First-principles data

SOGGA predicts that copper(II) tetracyanidoborate (space group C2/m) has a computed E_gap of 0.9 eV. DD-RSH-CAM with spin-orbit coupling gives Al2O13Si2SnTi2 (space group P312) a computed E_gap of 6.7 eV. DFT-LDA gives B2CeNi3 (space group P6/mmm) a computed E_gap of 0.0 eV. r²SCAN gives FeGe2Mn3 (space group Amm2) a computed E_gap of 0.0 eV. HSE gives Co2PdPt (space group P4/mmm) a computed E_gap of 0.0 eV. GGA-PBEsol predicts that lanthanum orthotantalate (space group P2/c) has a computed E_gap of 3.9 eV. HSE gives Ac2N6NpU (space group Fm-3m) a computed E_gap of 1.7 eV. HSE12 gives Al3Ga5S3Se5 (space group P3m1) (under 4.5 GPa pressure) a computed E_gap of 1.5 eV. rVV10 gives W2TiS5Te (space group Cm) a computed E_gap of 0.2 eV. r2SCAN+rVV10 predicts that Hg4Se3Te (space group Pmn2_1) has a computed E_gap of 0.0 eV. HSE gives Al2AsInP2 (space group I-4m2) (lattice fixed to that of GaAl2P2As) a computed E_gap of 2.1 eV. HSE predicts that Mg14O16VZn (space group P4/mmm) has a computed E_gap of 2.9 eV. HSE predicts that the (110) surface of Mg2RhAu (space group P4/mmm) (6.9 Å film) has a computed E_gap of 0.0 eV. HSE predicts that Si5Sn (space group P2/c) has a computed E_gap of 0.8 eV. Experiment gives ZrO2 (phase not stated) a band gap of 5.8 eV (gate oxide). DSH predicts that zirconium(IV) oxide (space group Pca2_1) ((010) in-plane biaxial strain of +1%) has a computed E_gap of 6.5 eV. HSE predicts that La3SbSe2 (space group P-3m1) has a computed E_gap of 0.0 eV. rVV10 predicts that a free-standing 2D crystal of cobalt monotelluride (space group P4/nmm) (3-layer) has a computed E_gap of 0.0 eV. PBEsol+DMFT predicts that FeIr5 (space group Cmmm) has a computed E_gap of 0.0 eV. r²SCAN gives Ba4Ir2LiO12Y (space group R-3m) a computed E_gap of 0.6 eV. HSE predicts that Ni7Pd3 (space group C2/m) has a computed E_gap of 0.0 eV. As measured, RbH (Fm-3m) has a band gap of 4.91 eV (powder, optical transmission). PBE+D3 predicts that B1 rubidium hydride has a computed E_gap of 2.9 eV. MS0 predicts that Ba2Ga2AlSi (space group P-4m2) has a computed E_gap of 0.0 eV. HSE predicts that CrPt6V (space group P4/mmm) ((001) in-plane biaxial strain of -0.75%) has a computed E_gap of 0.0 eV. HSE predicts that GaIrLiV (space group F-43m) has a computed E_gap of 1.0 eV. PBEsol+D3(BJ) gives AsB3PSb (space group P3m1) a computed E_gap of 0.5 eV. HSE gives AsNa2O4Rb (space group I-42m) a computed E_gap of 5.5 eV. HSE predicts that CsO4SiY (space group P2_1/m) has a computed E_gap of 6.2 eV. vdW-DF-cx gives Mg4Sb2Te (space group R-3m) a computed E_gap of 0.3 eV. r²SCAN gives B16ThY7 (space group P6/mmm) a computed E_gap of 0.0 eV. HISS predicts that IrNb2Ni2Ta (space group I4/mmm) has a computed E_gap of 0.0 eV. r2SCAN+rVV10 predicts that CeS3Tl2 (space group C2/m) has a computed E_gap of 0.5 eV. HSE predicts that Ce2LiN3 (space group Immm) has a computed E_gap of 2.0 eV.